First-principles data

With BEEF-vdW, we obtain for calcite-type vanadium borate a magnetic moment of 0.40 μB/atom. In experiments on VBO3 (R-3c), the saturation moment per atom is 0.362 μB (single crystal, static magnetisation).

With r²SCAN, we obtain for GdAl3C3 (space group P63/mmc) a site moments (Gd) of 6.94 μB.

Calculations on melt-quenched amorphous W₆₇P₅N₂₈ with r²SCAN (remark: a learned potential made the glass; this method failed its lab check) yield a total thermal conductivity (100 K) of 1.60 W/(m K), a total thermal conductivity (150 K) of 2.24 W/(m K), a total thermal conductivity (200 K) of 2.85 W/(m K), a total thermal conductivity (250 K) of 3.46 W/(m K), a total thermal conductivity (400 K) of 5.26 W/(m K) and a total thermal conductivity (500 K) of 6.47 W/(m K).

Calculations on the C_As defect in cubic aluminum arsenide with r2SCAN with HSE06 band edges yield a transition level above valence band (0/-1) of 0.10 eV and a transition level below conduction band (0/-1) of 2.00 eV.

Calculations on ScCuSn (space group P6₃mc, no. 186) with r²SCAN yield a volume of 19.1 Å³/atom.

Calculations on nickel germanate (Ni₂GeO₄) (space group Fd3̄m, no. 227) (T = 600 K) with r2SCAN+U yield a lattice thermal conductivity of 16 W/(m K), an isotopically pure lattice thermal conductivity of 17 W/(m K), a lattice thermal conductivity in 100 nm grains of 9.3 W/(m K), a lattice thermal diffusivity of 4.3 mm²/s, an isochoric heat capacity of 3.81 MJ/(m³ K) and a heat capacity weighted anharmonic linewidth percent of frequency of 2.2.

With r2SCAN+SOC, we obtain for holes in AgScF4 (space group P21/c) a highest power factor over relaxation time (300 K) of 6.0 ×10¹⁰ W/(m K² s), a highest power factor over relaxation time (600 K) of 9.6 ×10¹⁰ W/(m K² s) and a highest power factor over relaxation time (900 K) of 9.6 ×10¹⁰ W/(m K² s).

Calculations on Sr2CaBi2Cu2O8 (space group Ccc2) with HSE yield a theoretical band gap of 0.68 eV.

Calculations on Pb₂CmSbO₆ (space group C2/c, no. 15) with r²SCAN yield an electrons per atom (filled shells, O 2p) of 4.9 and a band centre from the valence band top (filled shells, O 2p) of -2.65 eV.

With r²SCAN, we obtain for V₄ZnInC₂ (space group P6̄m2, no. 187) a plasma frequency of 2.76 eV, a rms Fermi velocity of 2.84 ×10⁵ m/s, a resistivity times mean free path of 19.9 ×10⁻¹⁶ Ω m², a lowest plasma frequency of 2.44 eV, a highest plasma frequency of 2.90 eV and a resistivity times mean free path along best axis of 17.9 ×10⁻¹⁶ Ω m².

With r²SCAN, we obtain for BaCu₂Zn₃ (space group Cmcm, no. 63) an interband ε2 (3 eV) of 9.1 and an interband ε2 (5 eV) of 4.1.

Calculations on C₁₂H₁₂CuN₄O₄ (space group C2/c, no. 15) with r2SCAN+rVV10 yield a gap slope with pressure of 18.0 meV/GPa, a theoretical gap slope with log volume of -0.29 eV, a theoretical least direct gap slope with log volume of -0.35 eV and a hydrostatic bulk modulus of 16.3 GPa.

With HSE, we obtain for the V_As–In_Ga center in ZB gallium arsenide a metastable transition level above valence band (+1/0) of 0.84 eV, a metastable transition level below conduction band (+1/0) of 0.51 eV, a metastable transition level above valence band (0/-1) of 0.83 eV and a metastable transition level below conduction band (0/-1) of 0.52 eV.

Calculations on C15 ZrCr₂ with WC yield a density of states within about 0.4 eV of the Fermi level of 0.855 states/eV per atom.

Calculations on C4H10Cl2S2Zn (space group P21/c) with HSE yield a theoretical least direct gap of 6.10 eV and a theoretical band gap with spin-orbit coupling of 6.05 eV.

With r²SCAN, we obtain for ScPd5Ag2 (space group I4/mmm) a permittivity at 633 nm (ε1) of -1.4 and a permittivity at 633 nm (ε2) of 24.

With r2SCAN+rVV10, we obtain for Rb₂AgSb (space group Cmcm, no. 63) (T = 300 K) a frequency below which heat is carried (50%) of 24 cm-1 and a frequency below which heat is carried (90%) of 77 cm-1.

Calculations on Pt5GaSi (space group P4/mmm) with r²SCAN yield a plasma frequency of 4.39 eV, a rms Fermi velocity of 4.99 ×10⁵ m/s, a resistivity times mean free path of 13.9 ×10⁻¹⁶ Ω m², a lowest plasma frequency of 4.26 eV, a highest plasma frequency of 4.46 eV and a resistivity times mean free path along best axis of 13.7 ×10⁻¹⁶ Ω m².

With r²SCAN, we obtain for Ag2ZrAl (space group Fm-3m) a unscreened plasma energy of free electrons of 5.04 eV, a lowest plasmon of 12.91 eV, an interband onset of 0.45 eV, a sunlight absorbed by an opaque piece of 50 %, a daylight through a 10 nm film of 35 % and a mean interband ε2 from 800 to 2500 nm of 12.

Calculations on copper(III) oxide (Cu₂O₃) (space group R3̄c, no. 167) with r²SCAN yield a rms displacement along one axis at 0 K (Cu) of 0.035 Å and a rms displacement along one axis at 0 K (O) of 0.052 Å.

With r2SCAN+U, we obtain for CsK2UF6 (space group R3) a mean Bader charge (Cs) of 0.92 e, a mean Bader charge (K) of 0.89 e, a mean Bader charge (U) of 2.33 e and a mean Bader charge (F) of -0.84 e.

With r2SCAN+U, we obtain for Eu2Co(SO4)2(TeO3)2 (space group P-1) a field gradient Vzz (Co) of -10.7 ×10²¹ V/m², a field gradient's asymmetry (Co) of 0.77, a quadrupole coupling size (Co) of 109 MHz, a highest NQR line (Co) of 21.8 MHz, a field gradient Vzz (Te) of -48.2 ×10²¹ V/m² and a field gradient's asymmetry (Te) of 0.15.

With r2SCAN+rVV10, we obtain for BaSr₄S₅ (space group Immm, no. 71) (T = 300 K) a lattice thermal conductivity within one 100 nm grain (a) of 4.3 W/(m K), a lattice thermal conductivity within one 100 nm grain (b) of 4.0 W/(m K) and a lattice thermal conductivity within one 100 nm grain (c) of 2.8 W/(m K).

With r2SCAN+U, we obtain for LiFeW₂O₈ (space group C2/c, no. 15) an elastic constant (C46) of -9.7 GPa.